Task: estimate the r2SCAN result for rock-salt CsF in Fm-3m (at 4 GPa).
Answer: V/N 24.3 Å³ per atom
Measurements on CsF (Fm-3m) at ambient pressure find a volume of 27.11 Å³/atom (diffraction).

Q: What does PBEsol give for half-Heusler MgNiSb?
A: The mean density of states in a window of roughly ±0.4 eV centred on EF is 0.504 states/eV per atom, the Hill shear modulus is 45.53 GPa, the Young's modulus (Voigt–Reuss–Hill average) is 117.5 GPa, the elastic stiffness constant C11 is 155.8 GPa, the elastic stiffness constant C12 is 61.85 GPa and the elastic stiffness constant C44 is 44.58 GPa.

Task: estimate the rev-vdW-DF2 result for an ultrathin sheet of PbSn2O3 in P21/m, #11 (2 layers).
Answer: cleavage energy Ecl 0.42 J/m^2

Task: estimate the r²SCAN+D4 result for As3SeS5I in P-1, #2.
Answer: V/N 29.6 Å³ per atom

Task: estimate the r²SCAN+rVV10 result for LiTl3F4 in Cmm2, #35.
Answer: V/N 19.7 Å³ per atom

Q: What does vdW-DF3-opt2, at 0 K, by one route give for PbGe2S3 in Ama2, #40?
A: The Ps is 55.1 μC/cm².

Q: What does PBEsol give for face-centered cubic barium?
A: The calculated density is 3.878 g/cm3, the ⟨dNN⟩ is 4.365 angstrom, the unit-cell edge length a is 6.173 angstrom and the shortest interatomic distance involving Ba is 4.365 angstrom.
Experimentally, Ba (Im-3m) has a density of 3.62 g/cm³ (298 K).

Task: estimate the r2SCAN result for Na4CuTeO6 in C2/m, #12.
Answer: enthalpy of formation -1.55 eV atom⁻¹

Q: What does r2SCAN give for NiIn2Te4 in I4/m, #87?
A: The enthalpy of formation is -0.29 eV atom⁻¹.

Task: estimate the r2SCAN result for CrCoSiP in P21, #4.
Answer: modulus of elasticity in shear 112 GPa and Young's modulus E 274 GPa

Q: What does PBEsol give for La2BrCl5 in Pm, #6?
A: The average bond length from Cl to its 3 closest atoms is 2.930 angstrom and the average bond length from Br to its 3 closest atoms is 3.057 angstrom.

Q: What does HSE (33% exact exchange) defect energies in mass action give for GaP, doped with 10^17 cm⁻³ Zn, grown at 900 °C with anion share 0 (remark: in holes, at the solubility limit)?
A: The log10 of the maximum achievable doping in cm⁻³ is 18.24.

Task: estimate the r²SCAN+rVV10 result for Ti7C4O4 in P-3m1, #164.
Answer: V/N 10.3 Å³ per atom

Q: What does an optimally tuned hybrid give for KLiMg2H6 in P-31m, #162?
A: The calculated band gap Eg is 6.35 eV.

Task: estimate the r²SCAN+rVV10 result for Bi4Au2O9 in P-421c, #114.
Answer: enthalpy of formation -1.00 eV atom⁻¹

Task: estimate the r2SCAN result for Ag2HgI4 in I-4.
Answer: V/N 38.2 Å³ per atom
In the lab, Ag2HgI4 (I-4) shows a volume of 36.01 Å³/atom (diffraction).